Simulation summary

HfTi2Pd4Sb4 (I-42m) | HSE06 | computed min. direct gap: 1.42 eV | computed band gap including spin-orbit coupling: 0.93 eV | computed direct gap Eg,dir with spin-orbit coupling included: 1.36 eV
BiTaO4 (Pnna) | BEEF-vdW | computed min. direct gap: 3.10 eV; vs experimental value: BiTaO4 (P-1): band gap = 2.77 eV (powder, UV-visible diffuse reflectance)
In2V2O7 (Fd-3m) | HSE06 | computed min. direct gap: 2.62 eV
monoclinic Al1 H1 Mn1 O4 (Pm, #6) | HSE06 | computed min. direct gap: 3.20 eV
triclinic O12 Sc4 Ti3 (P1, #1) | HSE06 | computed min. direct gap: 4.68 eV | computed band gap including spin-orbit coupling: 4.56 eV
tetragonal F6 Li2 Pd1 (P42/mnm, #136) | HSE06 | computed min. direct gap: 4.28 eV | computed band gap including spin-orbit coupling: 4.27 eV
rutile-type ZrO2 | r2SCAN | computed min. direct gap: 4.13 eV; vs experimental value: ZrO2 (monoclinic, P21/c): smallest direct gap = 5.3 eV (electron energy loss spectroscopy)
rhombohedral Ho1 K1 S2 (R-3m, #166) | GW (G₀W₀@r2SCAN) (remark: 4f levels left out) | computed min. direct gap: 4.87 eV | quasiparticle renormalization factor Z at the VBM: 0.78 | Z factor at the conduction band edge: 0.81
orthorhombic Au1 Cu1 Mg1 O4 (Imma, #74) | HSE06 | computed min. direct gap: 1.93 eV | computed band gap including spin-orbit coupling: 1.42 eV | computed direct gap Eg,dir with spin-orbit coupling included: 1.87 eV
Rb2CuAuBr2Cl4 (I4/mmm) | HSE06 | computed min. direct gap: 0.67 eV | computed band gap including spin-orbit coupling: 0.62 eV | computed direct gap Eg,dir with spin-orbit coupling included: 0.72 eV
triclinic Ce1 H2 I3 (P-1, #2) | HSE06 | computed min. direct gap: 2.78 eV
Ni2MnGeO6 (R3) | r2SCAN+U | computed min. direct gap: 1.97 eV
triclinic Ba1 Cr2 Cu1 O8 (P-1, #2) | HSE06 | computed min. direct gap: 3.19 eV
monoclinic ordered Rb1.5K0.5AgSb (Pm, #6) | r2SCAN+rVV10 | computed min. direct gap: 1.51 eV | computed band gap including spin-orbit coupling: 1.42 eV
Ba7Pd(BO3)6 (R-3) | HSE06 | computed min. direct gap: 3.01 eV | computed band gap including spin-orbit coupling: 3.01 eV
orthorhombic ordered IrSBr0.5Cl0.5 (Pmm2, #25) | r2SCAN+rVV10 | computed min. direct gap: 0.32 eV | computed band gap including spin-orbit coupling: 0.42 eV